Formula  Space group  measured  Method  Result
Sc<sub>2</sub>Rh<sub>3</sub>Au<sub>3</sub>  Pmmm  -  r²SCAN  frequency of the highest optical mode at q = 0 neglecting LO–TO splitting 224 cm^-1; lowest optical phonon frequency 85 cm^-1; Sc vibrational wavenumber (in phase with its own images) 199.2 cm^-1
tetragonal ZrO<sub>2</sub>  -  highest zone-centre phonon 648 cm⁻¹ (tetragonal, powder, Raman spectroscopy)  r²SCAN  frequency of the highest optical mode at q = 0 neglecting LO–TO splitting 647 cm^-1; wavenumber of the most intense Raman band in the 120–400 cm⁻¹ region 300 cm^-1; Raman efficiency of the most intense line between 120 and 400 cm⁻¹ 388.4 10⁻⁹ per cm and steradian; area of the most intense Raman band in the 120–400 cm⁻¹ range as a percentage of the full-spectrum area 52 %; differential Raman cross-section per unit volume summed over all non-LO lines between 120 and 400 cm⁻¹ 504.8 10⁻⁹ per cm and steradian
AlPO<sub>4</sub>  I-4  -  r²SCAN  frequency of the highest optical mode at q = 0 neglecting LO–TO splitting 1119 cm^-1; wavenumber of the most intense Raman band in the 120–400 cm⁻¹ region 310 cm^-1; Raman efficiency of the most intense line between 120 and 400 cm⁻¹ 38.1 10⁻⁹ per cm and steradian; area of the most intense Raman band in the 120–400 cm⁻¹ range as a percentage of the full-spectrum area 59 %; differential Raman cross-section per unit volume summed over all non-LO lines between 120 and 400 cm⁻¹ 47.8 10⁻⁹ per cm and steradian
spinel Lu<sub>2</sub>MgS<sub>4</sub>  -  -  r²SCAN  frequency of the highest optical mode at q = 0 neglecting LO–TO splitting 346 cm^-1; strength of the most intense infrared absorption line normalised to the summed strength of all lines 59 %; band strength A of the most intense infrared absorption 1816 km/mol per formula unit; total integrated infrared absorption intensity per unit volume 18.91 km/mol per Å³; frequency ω of the phonon with the highest infrared intensity 190 cm^-1
M'-LuTaO<sub>4</sub>  -  -  r²SCAN  frequency of the highest optical mode at q = 0 neglecting LO–TO splitting 816 cm^-1; relative contribution of the most intense infrared peak in the range 770–1250 cm⁻¹ to the total intensity of the whole spectrum 2 %; integrated molar absorption coefficient of the strongest IR line from 770 to 1250 cm⁻¹ 107 km/mol per formula unit; volume-normalised total infrared band strength in the range 770–1250 cm⁻¹ 1.50 km/mol per Å³; ν of the strongest IR band within 770–1250 cm⁻¹ 796 cm^-1
Sc<sub>5</sub>Zr<sub>5</sub>Ga<sub>6</sub>  Amm2  -  r²SCAN  frequency of the highest optical mode at q = 0 neglecting LO–TO splitting 300 cm^-1; lowest optical phonon frequency 33 cm^-1; root-mean-square vibrational frequency 170 cm^-1
Li3VO4  Pmn21  highest zone-centre phonon 884 cm⁻¹ (powder, infrared absorption)  r²SCAN  frequency of the highest optical mode at q = 0 neglecting LO–TO splitting 852 cm^-1; wavenumber of the most intense Raman band in the 700–1400 cm⁻¹ region 842 cm^-1; Raman efficiency of the most intense line between 700 and 1400 cm⁻¹ 146.9 10⁻⁹ per cm and steradian; area of the most intense Raman band in the 700–1400 cm⁻¹ range as a percentage of the full-spectrum area 43 %; differential Raman cross-section per unit volume summed over all non-LO lines between 700 and 1400 cm⁻¹ 192.9 10⁻⁹ per cm and steradian